Formula  Symmetry  Functional  Result  experiment
rhombohedral NaGdS2  R-3m  HSE  largest site-resolved magnetic moment 6.98 Bohr magnetons; Js 0.00 T  saturation moment per atom 1.8 μB (powder, 0.5 K, SQUID magnetometry)
tetragonal AgSO4  I-4  r²SCAN+rVV10  largest site-resolved magnetic moment 0.46 Bohr magnetons; Js 0.00 T; FM stabilisation energy against the most favourable competing order -8 meV per magnetic atom  -
rhombohedral Ir3S8  R-3  r²SCAN  largest site-resolved magnetic moment 0.22 Bohr magnetons; Js 0.00 T; FM stabilisation energy against the most favourable competing order -17 meV per magnetic atom  -
trigonal Na2Fe5O9  P-3m1  r²SCAN  largest site-resolved magnetic moment 3.66 Bohr magnetons; Js 0.00 T; absolute DOS spin polarization at EF 0.0 %; FM stabilisation energy against the most favourable competing order -305 meV per magnetic atom  -
rhombohedral NpO3  R-3m  r²SCAN  largest site-resolved magnetic moment 2.07 Bohr magnetons; Js 0.00 T  -
tetragonal Sr2MnI4F2  P-4m2  r²SCAN+rVV10  largest site-resolved magnetic moment 4.38 Bohr magnetons; Js 0.00 T; FM stabilisation energy against the most favourable competing order -65 meV per magnetic atom  -
orthorhombic KMn4AsTe3  Cmcm  r²SCAN+rVV10  largest site-resolved magnetic moment 4.02 Bohr magnetons; Js 0.00 T; FM stabilisation energy against the most favourable competing order -390 meV per magnetic atom  -
monoclinic KTi2F7  P2/m  r²SCAN+U  largest site-resolved magnetic moment 0.73 Bohr magnetons; Js 0.00 T; FM stabilisation energy against the most favourable competing order -13 meV per magnetic atom  -
tetragonal EuCu2F8  I422  r²SCAN+rVV10  largest site-resolved magnetic moment 5.95 Bohr magnetons; Js 0.56 T; absolute DOS spin polarization at EF 100 %; FM stabilisation energy against the most favourable competing order 10 meV per magnetic atom  -
L12 TiCo3  -  GGA-PBE  largest site-resolved magnetic moment 1.12 Bohr magnetons; Js 0.67 T; absolute DOS spin polarization at EF 84 %; FM stabilisation energy against the most favourable competing order 16 meV per magnetic atom  -
monoclinic Rb2BaCrI6  P2_1  r²SCAN+rVV10  largest site-resolved magnetic moment 3.71 Bohr magnetons; Js 0.00 T; FM stabilisation energy against the most favourable competing order -3 meV per magnetic atom  -
orthorhombic NiFeO(AsO4)  Imma  r²SCAN+U  largest site-resolved magnetic moment 4.00 Bohr magnetons; Js 0.37 T; FM stabilisation energy against the most favourable competing order -44 meV per magnetic atom  -
monoclinic Cr2TaO6  P2_1  r²SCAN+U+rVV10  largest site-resolved magnetic moment 2.15 Bohr magnetons; Js 0.63 T; FM stabilisation energy against the most favourable competing order 4 meV per magnetic atom  -
tetragonal KGdTe4  P4/nbm  GGA-PBE  largest site-resolved magnetic moment 6.93 Bohr magnetons; Js 0.00 T; FM stabilisation energy against the most favourable competing order -6 meV per magnetic atom  -
hexagonal SrAgGe  P6_3/mmc  r²SCAN+rVV10  largest site-resolved magnetic moment 0.14 Bohr magnetons; Js 0.07 T; absolute DOS spin polarization at EF 52 %; FM stabilisation energy against the most favourable competing order 17 meV per magnetic atom  -
orthorhombic Cs5GdTeSe3  Pmn2_1  GGA-PBE  largest site-resolved magnetic moment 6.93 Bohr magnetons; Js 0.15 T; FM stabilisation energy against the most favourable competing order 0.0 meV per magnetic atom  -